Simulation summary

## FeMnGeO4 in Cmc2_1, no. 36
r2SCAN+U results
remark: the magnetic order is undecided
largest atomic magnetic moment: 4.21 Bohr magnetons
net magnetization: 0.59 T
energy advantage of parallel spin alignment over the best alternative arrangement: -12 meV per magnetic atom

## Co2Pd2Be in I4/mmm
DFT-r2SCAN results
largest atomic magnetic moment: 1.85 Bohr magnetons
net magnetization: 0.00 T
absolute spin polarisation at the Fermi level: 0.0 %
energy advantage of parallel spin alignment over the best alternative arrangement: -7 meV per magnetic atom

## Sr6NiZn2 in I4/m
DFT-r2SCAN results
largest atomic magnetic moment: 0.40 Bohr magnetons
net magnetization: 0.03 T
absolute spin polarisation at the Fermi level: 3 %
energy advantage of parallel spin alignment over the best alternative arrangement: 34 meV per magnetic atom

## cobalt(II) fluoride in P-31m, no. 162
r2SCAN+U results
largest atomic magnetic moment: 2.66 Bohr magnetons
net magnetization: 0.34 T
energy advantage of parallel spin alignment over the best alternative arrangement: -17 meV per magnetic atom
measured: CoF2 (rutile, P42/mnm): ordered moment = 2.57 μB (powder, for Co, neutron diffraction)

## GdAuBi in P63/mmc
DFT-r2SCAN results
largest atomic magnetic moment: 7.10 Bohr magnetons
net magnetization: 0.00 T
absolute spin polarisation at the Fermi level: 0.0 %
energy advantage of parallel spin alignment over the best alternative arrangement: -12 meV per magnetic atom

## C15 Fe2Ti
DFT-r2SCAN results
largest atomic magnetic moment: 2.49 Bohr magnetons
net magnetization: 0.99 T
absolute spin polarisation at the Fermi level: 6 %
measured: Fe2Ti (P63/mmc): ordered moment = 1.4 μB (for Fe, the largest, on the 6h site, at 4 K)

## Mn2CaF6 in Pmn2_1, no. 31
r2SCAN+U results
largest atomic magnetic moment: 4.22 Bohr magnetons
net magnetization: 0.00 T
energy advantage of parallel spin alignment over the best alternative arrangement: -22 meV per magnetic atom

## Ga3CuEu in I4mm, no. 107
DFT-r2SCAN results
largest atomic magnetic moment: 6.76 Bohr magnetons
net magnetization: 0.00 T
absolute spin polarisation at the Fermi level: 0.0 %
energy advantage of parallel spin alignment over the best alternative arrangement: -22 meV per magnetic atom

## U2N2Te in I4/mmm, no. 139
DFT-PBE results
largest atomic magnetic moment: 1.52 Bohr magnetons
net magnetization: 0.49 T
absolute spin polarisation at the Fermi level: 100 %
energy advantage of parallel spin alignment over the best alternative arrangement: 41 meV per magnetic atom

## SnMn3N antiperovskite
DFT-r2SCAN results
largest atomic magnetic moment: 3.17 Bohr magnetons
net magnetization: 0.00 T
absolute spin polarisation at the Fermi level: 0.0 %
energy advantage of parallel spin alignment over the best alternative arrangement: -195 meV per magnetic atom
measured: ordered moment = 2.5 μB (powder, for Mn, 250 K, neutron diffraction), saturation moment per atom = 0.396 μB (perovskite, ferromagnetic, per Mn atom)

## NaTlMnI4 in I-4
DFT-r2SCAN results
largest atomic magnetic moment: 4.46 Bohr magnetons
net magnetization: 0.00 T
energy advantage of parallel spin alignment over the best alternative arrangement: -1 meV per magnetic atom

## chromium(III) selenide in P6_3/mcm, no. 193
r2SCAN+rVV10 results
largest atomic magnetic moment: 2.83 Bohr magnetons
net magnetization: 0.00 T
absolute spin polarisation at the Fermi level: 0.0 %
energy advantage of parallel spin alignment over the best alternative arrangement: -35 meV per magnetic atom
measured: Cr2Se3 (R-3): ordered moment = 2.6 μB (for Cr, 6.5 K, quoted from the magnetic structure study of Adachi et al.)

## Mn6K5Sb6 in Cmm2, no. 35
DFT-PBE results
largest atomic magnetic moment: 3.79 Bohr magnetons
net magnetization: 0.00 T
absolute spin polarisation at the Fermi level: 0.0 %
energy advantage of parallel spin alignment over the best alternative arrangement: -301 meV per magnetic atom

## Sr2VO3Br in Pmmn
r2SCAN+U+rVV10 results
largest atomic magnetic moment: 1.40 Bohr magnetons
net magnetization: 0.00 T
energy advantage of parallel spin alignment over the best alternative arrangement: -44 meV per magnetic atom

## TaReO2(PO4)2 in P-1
DFT-r2SCAN results
largest atomic magnetic moment: 0.84 Bohr magnetons
net magnetization: 0.00 T
energy advantage of parallel spin alignment over the best alternative arrangement: -2 meV per magnetic atom

## CrSc2Rb3O6 in R-3m, no. 166
DFT-PBEsol results
remark: the magnetic order is undecided
largest atomic magnetic moment: 2.48 Bohr magnetons
net magnetization: 0.21 T
energy advantage of parallel spin alignment over the best alternative arrangement: 0.0 meV per magnetic atom